1. monoclinic AsGeHK2 (P2_1/m, no. 11), in the Rb2AsGeH lattice: hybrid DFT (HSE06) calculated minimum direct band gap 0.902 eV
2. orthorhombic ordered Cd0.6Zn0.4Se0.4Te0.6 (Imm2, no. 44), -2% (010) biaxial strain: r2SCAN+D3(BJ)-ATM+SOC calculated minimum direct band gap 0.864 eV
3. monoclinic Ba2Bi2O2Se3 (C2/m, no. 12): hybrid DFT (HSE06) calculated minimum direct band gap 1.942 eV
4. tetragonal ordered K0.5Na0.5TlCl4 (I-4, no. 82), -3% strain along [100], no Poisson relaxation: DD-r2SCANH calculated minimum direct band gap 4.742 eV
5. γ-CsI3Pb (Pnma, no. 62), uniaxially strained by -0.8% along [100]: hybrid DFT (HSE06) calculated minimum direct band gap 3.295 eV
6. rhombohedral Bi2Se2SnTe2 (R3m, no. 160), +0.8% (0001) biaxial strain: OFR2 (remark: doubtful: the gap is so narrow that the bands may be crossed or inverted) calculated minimum direct band gap 0.089 eV
7. orthorhombic BrF3PdTl2 (Amm2, no. 38): DFT (PBEsol) calculated minimum direct band gap 1.158 eV
8. Hf3Si3N8 (R3), +3% biaxial strain in the (0001) plane: HSE06@PBE calculated minimum direct band gap 3.996 eV
9. rhombohedral Al5GaInP7 (R3m, no. 160): DD-r2SCANH calculated minimum direct band gap 2.605 eV
10. monoclinic ordered In0.5Ga0.5S0.75Se0.25 (Cm, no. 8): HSE06+D3(BJ) calculated minimum direct band gap 1.825 eV, hole effective mass mh* harmonically averaged over directions 0.353 mₑ, G_VRH 21.32 GPa, Hill Young's modulus EH 53.57 GPa, isotropic Poisson ratio (VRH) 0.256
11. CsAlS2 (C2/c): rev-vdW-DF2 calculated minimum direct band gap 3.334 eV
12. tetragonal ordered ZnS0.2Se0.4Te0.4 (100) (I-4m2, no. 119), thickness t = 6.1 Å: hybrid DFT (HSE06) calculated minimum direct band gap 2.346 eV
13. rhombohedral ordered In0.6Al0.4As0.4Sb0.6 (R3m, no. 160), in the In3Al2P2Sb3 lattice: hybrid DFT (HSE06) calculated minimum direct band gap 0.495 eV
14. VPO5 (P42/mbc), +2% uniaxial strain along [001]: DFT (PBEsol) calculated minimum direct band gap 1.801 eV
15. monoclinic CaFS (C2/m, no. 12), in the BaSF lattice: SOGGA calculated minimum direct band gap 1.765 eV
16. monoclinic Cl (C2/m, no. 12): HSE06+D3 calculated minimum direct band gap 4.025 eV, energy relative to the P21/c phase 1.21 meV per atom
17. hexagonal AgAsCa (P6_3mc, no. 186), in the CaAgSb lattice: r2SCANh calculated minimum direct band gap 0.426 eV
18. tetragonal Mg3S4Se2Zn3 (P4mm, no. 99): hybrid DFT (HSE06) calculated minimum direct band gap 1.818 eV
19. monoclinic As2CdP2PbSr4 (Pm, no. 6): hybrid DFT (HSE06) calculated minimum direct band gap 1.291 eV, hole effective mass mh* harmonically averaged over directions 0.315 mₑ
20. monoclinic Hf2In2O7 (C2/m, no. 12): DD-RSH-CAM calculated minimum direct band gap 5.843 eV
21. rhombohedral Li7O6Ta (R3, no. 146), -0.5% (10-10) biaxial strain: evGW0@r2SCAN calculated minimum direct band gap 7.638 eV
22. trigonal ordered Mg0.125Hg0.25Zn0.625Te (P3m1, no. 156): M06-2X calculated minimum direct band gap 3.713 eV
23. orthorhombic ordered Sn0.125Ge0.625Si0.25 (Cmm2, no. 35), +1.5% (001) biaxial strain: hybrid DFT (HSE06) calculated minimum direct band gap 0.448 eV, strain energy 4.441 meV per atom, average of the two in-plane principal stresses (tension taken as positive) 1.972 GPa
24. orthorhombic ordered Cd0.25Mg0.75Se (Pmm2, no. 25): hybrid DFT (HSE06) calculated minimum direct band gap 2.916 eV, median energy of optical transitions 6.952 eV
25. monoclinic ordered In0.75Ga0.25Se0.25S0.75 (Pm, no. 6), -3% (001) biaxial strain: hybrid DFT (HSE06) calculated minimum direct band gap 2.549 eV, strain energy 6.507 meV per atom, average of the two in-plane principal stresses (tension taken as positive) -1.428 GPa
26. rhombohedral Ga5InP7Sc (R3m, no. 160): revPBE0+SOC calculated minimum direct band gap 2.676 eV
27. Ca2SnO4 (P21/m), at 4 GPa: hybrid DFT (HSE06) calculated minimum direct band gap 4.214 eV [experiment: Ca2SnO4 (Pbam) at ambient pressure: band gap = 5.05 eV]
28. orthorhombic ordered Ba0.25Sr0.75ZrO3 (Amm2, no. 38): SG4 calculated minimum direct band gap 3.550 eV
29. Li2GaAlSe4 (I-42m): DFT (PBEsol) calculated minimum direct band gap 1.688 eV
30. monoclinic ordered Ga0.5Al0.375In0.125As0.75P0.25 (Cm, no. 8): HSE12 calculated minimum direct band gap 2.047 eV
31. tetragonal O5Sc2Sr2 (P4/mmm, no. 123): hybrid DFT (HSE06) calculated minimum direct band gap 3.501 eV
32. monoclinic BiNbO4 (C2, no. 5): hybrid DFT (HSE06) calculated minimum direct band gap 4.608 eV, median energy of optical transitions 7.869 eV [experiment: BiNbO4 (P-1): optical gap = 3.36 eV (at an unstated temperature, by diffuse reflectance, on a polycrystal)]